Simulation summary

Calculations on Heusler FeCo2In in Fm-3m with r2SCAN yield a ΔHf of 0.02 eV atom⁻¹.
Calculations on a cubic Ir (100)/cubic HfPdSn (100) stack with r2SCAN+rVV10 yield a shortest distance across the interface of 2.60 angstrom and an interface dipole potential of 1.39 eV.
Calculations on positive charge carriers (holes) in Ba3SiO5 in I4/mcm with r2SCAN with spin–orbit coupling yield a thermopower at 600 K for a doping level of 1e+18 cm⁻³ of 798 μV/K, a thermopower at 600 K for a doping level of 1e+19 cm⁻³ of 600 μV/K, a thermopower at 600 K for a doping level of 1e+20 cm⁻³ of 402 μV/K and a thermopower at 600 K for a doping level of 1e+21 cm⁻³ of 205 μV/K.
Calculations on RuGa2 in Fddd with r2SCAN yield a ΔHf of -0.44 eV atom⁻¹. As measured, it has a formation enthalpy of -123 kJ/mol, or -0.425 eV per atom (by direct synthesis calorimetry).
Calculations on SrTa2V2O11 in Cm with r2SCAN yield a frequency-pressure slope of the highest phonon mode of 5.2 cm-1/GPa, a mode Grüneisen parameter of the highest-frequency phonon of 0.40 and a bulk modulus B of 81 GPa.
With r2SCAN+U+rVV10, we obtain for TlCdMnBr5 in C2/c a principal EFG component Vzz at the Tl site of 11.8 ×10²¹ V/m², an electric field gradient asymmetry η at the thallium nucleus of 0.23, a principal EFG component Vzz at the Cd site of -7.41 ×10²¹ V/m², an electric field gradient asymmetry η at the cadmium nucleus of 0.34, a principal EFG component Vzz at the Mn site of -1.65 ×10²¹ V/m² and an electric field gradient asymmetry η at the manganese nucleus of 0.69.
Calculations on Fe2Co5Ga in P4/mmm with r2SCAN yield a modulus of rigidity (G) of 104 GPa and a Young's modulus of 265 GPa.
With r2SCAN, we obtain for Mn5As in Cmmm a single-crystal elastic constant C44 of 66.4 GPa, a single-crystal elastic constant C55 of 61.6 GPa and a single-crystal elastic constant C66 of 65.7 GPa.
Calculations on Sc2Ni6P5 in I4/mmm with r2SCAN yield a Ni–P nearest-neighbor distance of 2.20 angstrom, a first-neighbor distance r(P–P) of 2.20 angstrom and a Sc–P nearest-neighbor distance of 2.85 angstrom.
With r2SCAN+U, we obtain for CrAmO3 in Pnma a ΔHf of -2.90 eV atom⁻¹.
With HSE06, we obtain for a native O interstitial (O_i) in Y2O2Te in I4/mmm (remark: further charges may be stable) an E(0/2−) - E_VBM of 0.95 eV and an E_CBM - E(0/2−) of 0.70 eV.
Calculations on the (0 0 1) facet of Fe10O11 in C2 with r2SCAN+U+rVV10 yield a surface ionization energy of 4.60 eV.